First-principles data

Q: What does r2SCAN meta-GGA give for tetragonal Rb2CuCl2F4 in I4/mmm, #139?
A: The formation energy is -2.0 eV per atom.

Q: What does r2SCAN meta-GGA give for hexagonal Dy5Tl4 in P63/mcm, #193?
A: The formation energy is -0.5 eV per atom.

Task: estimate the r²SCAN+rVV10 result for cubic Cs2AgGdBr6 in Fm-3m, #225.
Answer: formation energy -1.8 eV per atom

Task: estimate the MACE-MPA-0 (machine-learned potential) result for hexagonal Mn6CoNi in P-6m2, #187 (1 + 1 superlattice).
Answer: formation energy 0.0 eV per atom

Task: estimate the r2SCAN meta-GGA result for orthorhombic Sr2O(CN2) in Ibam, #72.
Answer: formation energy -1.6 eV per atom

Q: What does r2SCAN meta-GGA give for Ba6MgPd2W3O18 in I4/mmm?
A: The formation energy is -2.6 eV per atom.

Task: estimate the r2SCAN meta-GGA result for orthorhombic Cr2ZrTaO8 in Cmmm, #65.
Answer: formation energy -2.8 eV per atom

Task: estimate the vdW-DF3-opt2 result for demicheleite-(Br) (bismuth sulfobromide).
Answer: formation energy -0.6 eV per atom
As measured, it has a formation enthalpy of -168 kJ/mol (at 298 K, from decomposition pressures).

Q: What does BLYP give for orthorhombic NaIn(TeO3)2 in Pbca, #61?
A: The formation energy is -1.3 eV per atom.

Task: estimate the r2SCAN meta-GGA result for tetragonal SmCo2Si2 in I4/mmm, #139.
Answer: formation energy -0.7 eV per atom

Task: estimate the r2SCAN meta-GGA result for monoclinic aluminum sulfide (Al2S3) in Cc, #9.
Answer: formation energy -1.2 eV per atom
When Al2S3 (P61) is measured, the formation enthalpy is -724 kJ/mol (single crystal, 298 K).

Q: What does TM give for tetragonal Au3Cu4Si in P4/mmm, #123 (remark: doubtful: it includes the strain energy of another functional's geometry)?
A: The formation energy is 0.0 eV per atom.

Q: What does r²SCAN+U+rVV10 give for monoclinic CoZrBr6 in C2/c, #15?
A: The formation energy is -1.2 eV per atom.

Q: What does PET-MAD-S 1.6+D3(BJ) (machine-learned potential) give for rhombohedral Ga3Al4As7 in R3m, #160?
A: The formation energy is -0.5 eV per atom.

Task: estimate the r2SCAN meta-GGA result for BaVF6 in R-3m.
Answer: formation energy -3.6 eV per atom

Q: What does RPA@r²SCAN give for rhombohedral ScRbO2 in R-3m, #166?
A: The formation energy is -2.7 eV per atom.